Computed values

According to PBEsol, Pd (space group Fm-3m) (at 5 GPa) has a ρ(300 K) of 7 micro-ohm cm. As measured, Pd (Fm-3m) at ambient pressure has a resistivity of 10.7 μΩ cm (293 K).
According to r²SCAN, Nb2CAs MAX phase (space group P63/mmc) has a ρ(300 K) of 18 micro-ohm cm. In the lab, it shows a resistivity of 130 μΩ cm (211 MAX phase, 300 K).
According to PBEsol, WC-type MoC ([11-20] axis strained uniaxially by -1.5%) has a ρ(300 K) of 8 micro-ohm cm. Measurements on unstrained MoC (hexagonal) find a resistivity of 50 μΩ cm.
At the PBEsol level, antiperovskite La3AlN (space group Pm-3m) shows a ρ(300 K) of 32 micro-ohm cm.
At the PBEsol level, Ga-I shows a ρ(300 K) of 13 micro-ohm cm. In experiments on it, the resistivity is 13.7 μΩ cm (273 K).
According to r²SCAN, rock-salt YAs (space group Fm-3m) (remark: doubtful) has a ρ(300 K) of 35 micro-ohm cm.
At the PBEsol level, MoP (space group P-6m2) (under 16 GPa pressure) shows a ρ(300 K) of 8 micro-ohm cm.
According to PBEsol, AuGa2 (space group Fm-3m) ([001] axis strained uniaxially by -1.5%) has a ρ(300 K) of 9 micro-ohm cm. As measured, unstrained AuGa2 (Fm-3m) has a resistivity of 12.9 μΩ cm (293 K, quoted from Jan and Pearson).
At the r²SCAN level, anti-CdI2-type Ag2O (remark: doubtful) shows a ρ(300 K) of 37 micro-ohm cm.
According to r²SCAN, LaOs2Ge2 (space group I4/mmm) has a ρ(300 K) of 25 micro-ohm cm.
According to r²SCAN, rock-salt YSb (space group Fm-3m) (remark: doubtful) has a ρ(300 K) of 24 micro-ohm cm.
According to PBEsol, Pt2Si (space group I4/mmm) ((001) in-plane biaxial strain of -1%) has a ρ(300 K) of 4 micro-ohm cm. In the lab, Pt2Si (I4/mmm) shows a resistivity of 35.2 μΩ cm (film, 295 K, four-point probe).
According to PBEsol, gamma-ZrH (space group P4_2/mmc) (shear strain of +1.5% between the [001] and [100] directions) has a ρ(300 K) of 26 micro-ohm cm.
According to PBEsol, 3R-CaGe2 has a ρ(300 K) of 43 micro-ohm cm.
At the PBEsol level, B2 MgLa ([001] axis strained uniaxially by +2%) shows a ρ(300 K) of 42 micro-ohm cm.
At the r²SCAN level, hexagonal close-packed Zn (under 10 GPa pressure) shows a ρ(300 K) of 5 micro-ohm cm. As measured, Zn (hexagonal, P63/mmc) at ambient pressure has a resistivity of 5.92 μΩ cm (298 K).
At the r²SCAN level, Sc3PtBe3Si2 (space group P-62m) shows a ρ(300 K) of 32 micro-ohm cm.
According to r²SCAN, Al (under 5 GPa pressure) has a ρ(300 K) of 2 micro-ohm cm. Experiment gives Al (Fm-3m) at ambient pressure a resistivity of 2.8 μΩ cm (293 K).